DFT results

r2SCAN+rVV10 predicts that Ba4SbP2 (space group I-42d) has a size of the Sb NMR quadrupolar coupling C_Q of 16.1 MHz, a maximum antimony nuclear quadrupole resonance (NQR) frequency of 4.82 MHz, a V_zz(P) of -1.73 ×10²¹ V/m² and a P-site field-gradient asymmetry parameter of 0.07.

r2SCAN+U predicts that AcFeTeO6 (space group P-31c, No. 163) has a per-atom electron population of the occupied Fe(3d) states of 5.6, an occupied Fe 3d band center relative to the valence band maximum of -5.54 eV, a per-atom electron population of the occupied Ac(6d) states of 0.9, an occupied Ac 6d band center relative to the valence band maximum of -3.09 eV, a per-atom electron population of the occupied Ac(5f) states of 0.4 and an occupied Ac 5f band center relative to the valence band maximum of -2.46 eV.

optB88-vdW gives NaLi2LaBi2 (space group P-3m1, No. 164) a Voigt–Reuss–Hill shear modulus of 28.11 GPa, a Hill-averaged Young's modulus of 66.61 GPa, an elastic tensor component C11 of 77.99 GPa, an elastic tensor component C12 of 14.59 GPa and an elastic tensor component C13 of 17.37 GPa.

r2SCAN+U gives NiP3O9 (space group P-1, No. 2) a heat of formation of -2.04 eV atom⁻¹.

r2SCAN + SOC gives p-type carriers in Ga3AlO6 (space group R-3, No. 148) a maximum S²σ/τ at 300 K of 24 ×10¹⁰ W/(m K² s).

r2SCAN+rVV10 with HSE06 band edges predicts that the As2Se3(010) [P21/c]/HfO2(10-1) [P21/c] heterojunction, lattice match 2 has a valence band discontinuity ΔE_v (positive if higher in As2Se3) of 1.66 eV and a conduction band discontinuity ΔE_c (positive if higher in As2Se3) of -2.04 eV.

PBEsol on HSE06 bands + SOC gives B4N3P (space group Pm) (remark: doubtful) a mean mobility of electrons over crystal directions at 300 K of 659.0 cm²/(V s).

SOGGA11 predicts that rutile GeO2 (space group P42/mnm, No. 136) (+1.5% shear, axes [001] and [110]) has a lowest Γ-point phonon frequency excluding acoustic modes (imaginary reported as negative) of 161.6 cm-1, an ε_∞ (isotropic average) of 4.121 and a zero-frequency electronic refractive index (directional average) of 2.030. As measured, unstrained GeO2 (P42/mnm) has an electronic permittivity of 4.1 (in the basal plane). As measured, unstrained GeO2 (tetragonal, rutile, P42/mnm) has a refractive index of 2.05.

DFT-HSE06 gives a (11-20)-oriented surface of CsRbY2Se4 (space group P-6m2, No. 187) (10.4 Å thick film) a calculated energy gap of 2.71 eV.

r2SCAN+U predicts that Y2NiGeO6 (space group P21/c, No. 14) has a per-atom electron population of the occupied Ge(4p) states of 0.9, an occupied Ge 4p band center relative to the valence band maximum of -4.75 eV, a per-atom electron population of the occupied O(2p) states of 5.0 and an occupied O 2p band center relative to the valence band maximum of -2.51 eV.

DFT-r2SCAN gives YIn8 (space group I4/mmm) an In–In nearest-neighbor distance of 3.23 Å and a closest Y–In contact distance of 3.33 Å.

DFT-HSE06 predicts that HgZrSe2 (space group R-3m, No. 166) has a calculated energy gap of 0.57 eV.

DFT-r2SCAN gives 2H-AuAlO2 (space group P63/mmc, No. 194) a volume of 11.1 Å3/atom.

DFT-PBEsol predicts that smithsonite (ZnCO3) (space group R-3c, No. 167) (-3% isotropic strain within the (11-20) plane) has a lowest Γ-point phonon frequency excluding acoustic modes (imaginary reported as negative) of 134.3 cm-1, a κ_l,avg (300 K) of 6.069 W/(m·K), a basal-plane (⊥ c) lattice thermal conductivity at T = 300 K of 6.087 W/(m·K), a phonon thermal conductivity along the c-axis at 300 K of 6.034 W/(m·K) and an average lattice thermal conductivity of the isotopically pure crystal at 300 K of 6.171 W/(m·K). When ZnCO3 (R-3c) is measured, the thermal conductivity is 3.31 W/(m K) (polycrystal, 99% dense, 308 K, measured on a machined disk) and the thermal conductivity is 3.47 W/(m K) (polycrystal, 308 K, Birch-type apparatus on machined disks).

DFT-r2SCAN predicts that Li3Sc2AlS6 (space group C2/m, No. 12) has a hole effective mass along the b axis of 0.65 m₀, a hole effective mass along the a axis of 0.67 m₀ and a hole effective mass perpendicular to the ab plane of 3.2 m₀.

r2SCAN with HSE06 band edges predicts that O vacancy in Sr2ScSbO6 (space group P21/c) (site 4e at 0.31 0.23 0.03, in the growth that favours it most) (remark: further charges may be stable) has a formation energy for E_F in the middle of the band gap of 1.44 eV.